Calculated properties

PtCu2Al (space group Fm-3m)
functional: LDA+SOC
density of states within about 0.2 eV of the Fermi level: 0.324 states/eV per atom
mean Fermi velocity: 9.819 10⁵ m/s

lithium indium disulfide (space group Pmc2_1, #26)
functional: DD-r2SCANH with spin-orbit coupling
computed band gap: 3.90 eV
experimental value: LiInS2 (Pna21): band gap 3.56 eV (298 K)

Mg3InSb3 (space group C222_1, #20)
functional: DFT-r2SCAN
volume: 31.2 Å³/atom

zinc-blende ZnSe
functional: rSCAN
electron effective mass: 0.12 m_e
experimental value: electron mass 0.14 m_e (zincblende)

face-centered cubic elemental potassium
functional: DFT-r2SCAN
resistivity at 300 K: 3.2 μΩ cm
experimental value: K (Im-3m): resistivity 6.15 μΩ cm (273 K)

VWC (space group Pmn21)
functional: PET-OMAD-S (machine-learned potential)
volume: 11.5 Å³/atom

zinc-blende ZnS (space group F-43m, #216), at p = 2.5 GPa
functional: DFT-PBE
volume: 19.5 Å³/atom
experimental value: ZnS (F-43m) at ambient pressure: volume 19.84 Å³/atom (diffraction)

lithium borofluoride (space group I-4, #82), temperature: 300
functional: PET-MAD, anharmonic (SCPH), at 300 K, on a structure that the potential relaxed and DFT didn't
volume at 300 K by SCPH in a learned potential: 15.24 Å³ per atom
experimental value: LiBF4 (P3121): volume 12.67 Å³/atom (200 K, diffraction)

MgZnCl4 (space group C2/m, #12), two-dimensional crystal, 2-layer stack
functional: PBE+D3(BJ)
cleavage energy: 0.21 J/m2

InI (space group Cmcm)
functional: DFT-PBEsol
volume: 34.6 Å³/atom
experimental value: volume 37.35 Å³/atom (diffraction)

Ag3SeBr (space group P2_1/m, #11)
functional: DFT-HSE06
computed band gap: 0.92 eV

Lu2PBi (space group R-3m, #166)
functional: rSCAN
density of states within about 0.4 eV of the Fermi level: 0.273 states/eV per atom

Zn4SO3 (space group P-43m, #215)
functional: DFT-PBEsol
bulk modulus: 122 GPa

TlPb2S2Br (space group C2/m, #12), gap: own, wavelength: 589, thickness: 500
functional: r2SCAN+rVV10 with independent particles and r2SCAN+rVV10's gap, at long wavelengths
long-wave refractive index by independent particles: 3.01
long-wave birefringence by independent particles: 0.186

LiBaSb (space group P6_3/mmc, #194)
functional: G₀W₀@r2SCAN (with r2SCAN's spin-orbit coupling added)
computed least direct gap by G0W0 with spin-orbit coupling: 1.65 eV
computed excess of the least direct gap over the band gap by G0W0 with spin-orbit coupling: 0.20 eV

Ti2CAs (space group R-3m)
functional: DFT (LDA)
volume: 12.8 Å³/atom